Calculations on the molybdenum chromium arsenide MoCrAs$_{3}$ (C2/m, No. 12) with DFT (r2SCAN) yield a volume of 17.1 Å³ per atom.

With DFT (r2SCAN), we obtain for a random mixed crystal of Co$_{0.746}$Rh$_{0.254}$ (Fm$\bar{3}$m, No. 225) a volume of 11.8 Å³ per atom.

Calculations on chalcopyrite CuAlTe$_{2}$ (-1.5% (100) biaxial strain) with r2SCAN+D3(BJ)-ATM yield a volume of 26.7 Å³ per atom.

Calculations on Ag$_{2}$CuAsSe$_{4}$ (I$\bar{4}$, No. 82) with r2SCAN+D3(BJ) yield a volume of 23.9 Å³ per atom.

With SevenNet-l3i5 (machine-learned potential), we obtain for β-MoGe2 (I4/mmm) a volume of 15.4 Å³ per atom. Experiment gives MoGe2 (Pnma) a volume of 15.65 Å³/atom (diffraction).

With hybrid DFT (HSE06), we obtain for AgCuSiS$_{3}$ (Cc, No. 9) a volume of 19.5 Å³ per atom.

Calculations on PbCu2(TeO3)2Cl2 (P21) with r2SCAN+U yield a volume of 16.9 Å³ per atom.

With r2SCAN+rVV10, we obtain for Ag$_{3}$SbCl$_{8}$ (C222, No. 21) a volume of 26.3 Å³ per atom.